Simulation summary

Formula  Space group  System  Theory  Average volume per atom [A^3/atom]  measured
MgIrIn  Pmmm  -  r2SCAN  20.4  -
RuAgPtNiAl4  Pmmm  -  PBEsol  13.6  -
tin oxide (Sn5O6)  P21/c  -  r2SCAN+rVV10  17.2  -
W-Cu-Sn compound W2CuSn  P4/nmm  -  r2SCAN  16.6  -
Mg-Zn compound Mg2Zn  I4/mcm  -  r2SCAN  19.4  -
U2NBiS2  P-4m2  -  PBEsol  18.9  -
Cr5Ir6Si  Immm  -  r2SCAN  13.5  -
SbSiTe3  R-3  -  SCAN  33.4  -
scandium iron silicide (ScFeSi)  Pnma  no spin  r2SCAN+rVV10  14.4  -
TiW3Si2  P4mm  -  r2SCAN  14.7  -
BaLaCu2Sb2  P-3m1  -  r2SCAN+rVV10  26.5  -
Heusler FeCo2Ga  -  at 6 GPa  BEEF-vdW  11.4  FeCo2Ga (Fm-3m) at ambient pressure: volume = 11.80 Å³/atom (diffraction)
ordered Hg0.5Zn0.5O  Pna21  -  r2SCAN  15.9  -
Rb3Na2I3Cl2  I4/mmm  -  r2SCAN+rVV10  39.8  -
Sc-Ru-Pd-Sn compound Sc4Ru2PdSn  R-3m  -  r2SCAN  18.0  -
V2NiPt3  Cmmm  -  r2SCAN  13.9  -
ordered ZnTe0.5Se0.5  Cm  +2.4% biaxial strain in the (001) plane  Stillinger-Weber (force field)  33.6  -
AuCu3-type TmPt3  -  -  PBE+D3  16.5  volume = 16.48 Å³/atom (diffraction)
AgCdGaTe2Se  Cc  -  PBEsol  29.2  -
Ba3MnN3  P63/m  -  r2SCAN  22.8  -
MgMn2O4  I41/amd  -  r2SCAN+U  10.9  volume = 10.88 Å³/atom (diffraction)
aluminum gallium telluride (AlGaTe3)  Pmm2  2 + 2 superlattice  r2SCAN  35.8  -
magnesium tin sulfide (MgSnS3)  C2/c  -  PBEsol  22.5  -
V6NiIr  Pm-3  -  r2SCAN  13.0  -
Zr2N2Te  P-3m1  -  r2SCAN  16.8  -
Mn2IrCo2PdAl2  P4mm  -  SevenNet-l3i5 (machine-learned potential)  13.0  -
Zr-Nb-Sn compound ZrNbSn  I4/mmm  +3% biaxial strain in the (110) plane  LDA  21.4  -
β-cadmium tellurite  -  -  r2SCAN0  14.9  volume = 14.95 Å³/atom (293 K, diffraction)
MgCu2In  Fm-3m  -  r2SCAN  15.6  -
NaCl-type zirconium monosulfide  -  -  LDA  16.9  ZrS (P4/nmm): volume = 19.88 Å³/atom (diffraction)
Cu2InBTeSe3  P1  -  PET-MAD-S 1.6 (machine-learned potential)  21.8  -
Ta-Ga compound Ta5Ga3  I4/mcm  -  PBEsol  16.5  -